Calculated properties

When In4SiGe3O14 [No. 1] is calculated with DFT (PBEsol), the effective mass of electrons is 0.26 m_e.
We ran r2SCAN+rVV10 on Sr5Si2P6 [No. 55] and found that its effective mass of electrons is 0.31 m_e.
When sodium gallium fluoride (Na2GaF5) [No. 63] is calculated with DFT (r2SCAN), the effective mass of electrons is 0.61 m_e.
We ran hybrid DFT (HSE06) on zinc-blende cadmium(II) selenide [No. 216] ((110) in-plane biaxial strain of +2.4%) and found that its effective mass of electrons is 0.11 m_e. Experiment gives CdSe (F-43m) an electron mass of 0.119 m_e (film, doped, 10.5 nm, 4.2 K, cyclotron resonance).
When cesium platinum antimonide (Cs2PtSb2) [No. 63] is calculated with r2SCAN+rVV10, the effective mass of electrons is 0.61 m_e.
When In2B3N5 [No. 119] is calculated with r2SCAN+D4, the effective mass of electrons is 0.23 m_e.
We ran r2SCAN+rVV10 on potassium gadolinium manganese selenide (KGdMnSe3) [No. 63] and found that its effective mass of electrons is 4.10 m_e.
We ran DFT (r2SCAN) on barium cobalt mercury oxide (Ba2CoHgO4) [No. 10] (remark: doubtful) and found that its effective mass of electrons is 4.75 m_e.
We ran r2SCAN+rVV10 on BaTaSbS6 [No. 149] and found that its effective mass of electrons is 0.37 m_e.
We ran r2SCAN+rVV10 on Rb2Sc2ZrTe6 [C2/m] and found that its effective mass of electrons is 0.69 m_e.
When cesium potassium uranium fluoride (CsK2UF6) [No. 146] is calculated with r2SCAN+U, the effective mass of electrons is 0.61 m_e.
When chalcostibite-type copper antimony diselenide is calculated with r2SCAN+rVV10, the effective mass of electrons is 0.50 m_e.
We ran DFT (r2SCAN) on sodium zinc arsenide (NaZnAs) [No. 129] and found that its effective mass of electrons is 0.25 m_e.
We ran r2SCAN+D3(BJ)-ATM on SrLu2S2H4 [No. 139] and found that its effective mass of electrons is 0.71 m_e.
We ran v2-sregTM on MgAl2Se2S2 [No. 81] (superlattice with 2/2 periodicity) and found that its effective mass of electrons is 0.51 m_e.
When gallium orthotantalate (GaTaO4) [No. 12] is calculated with DFT (PBEsol) (remark: doubtful), the effective mass of electrons is 1.48 m_e.